{"compound": "Zr4SbC2As", "space_group": "P-6m2", "method": "AM05", "volume [Å³ per atom]": 16.7}
{"compound": "rocksalt ZnO", "system": "-1.5% [111] uniaxial strain", "method": "rigid-ion Morse (force field)", "volume [Å³ per atom]": 9.0, "expt.": "unstrained ZnO (P63mc): volume 11.90 Å³/atom (293 K, diffraction)"}
{"compound": "La3CoGa3", "space_group": "C2/m, #12", "method": "r2SCAN", "volume [Å³ per atom]": 24.4}
{"compound": "NaCeMnWO6", "space_group": "R3m, #160", "method": "r2SCAN+U", "volume [Å³ per atom]": 12.9}
{"compound": "MgSeO4", "space_group": "Imma", "method": "HSE06", "volume [Å³ per atom]": 12.0}
{"compound": "LaSc3", "space_group": "P-6m2, #187", "method": "PBEsol", "volume [Å³ per atom]": 26.2}
{"compound": "KHgAs", "space_group": "P63/mmc, #194", "method": "r2SCAN+rVV10", "volume [Å³ per atom]": 29.0, "expt.": "volume 29.24 Å³/atom (diffraction)"}
{"compound": "CoPtNi2Ge2", "space_group": "P4mm", "method": "r2SCAN", "volume [Å³ per atom]": 12.8}
{"compound": "Na2BeSe2", "space_group": "Ibam", "method": "r2SCAN", "volume [Å³ per atom]": 21.1}
{"compound": "ZrVP", "space_group": "P-62m, #189", "method": "rMS-RPBEl", "remark": "doubtful", "volume [Å³ per atom]": 15.5, "expt.": "ZrVP (Pnma): volume 15.39 Å³/atom (diffraction)"}
{"compound": "Al2TaC3", "space_group": "P-3m1", "system": "+2% biaxial strain in the (10-10) plane", "method": "MACE-MPA-0 (machine-learned potential)", "volume [Å³ per atom]": 10.7}
{"compound": "HfTi5", "space_group": "P-62m, #189", "method": "r2SCAN", "volume [Å³ per atom]": 18.2}
{"compound": "wolframite-type MnMoO4", "space_group": "P2/c", "method": "PBEsol", "volume [Å³ per atom]": 10.9, "expt.": "MnMoO4 (C2/m): volume 14.23 Å³/atom (diffraction)"}
{"compound": "NaLaIn2I6", "space_group": "R3", "method": "PET-OMAD-S (machine-learned potential)", "volume [Å³ per atom]": 42.8}
{"compound": "WPd2Cd", "space_group": "R-3m, #166", "method": "PET-OMAD-S (machine-learned potential)", "volume [Å³ per atom]": 15.8}
{"compound": "SiGe", "space_group": "Imm2", "system": "at 2 GPa", "method": "PBEsol", "volume [Å³ per atom]": 21.9}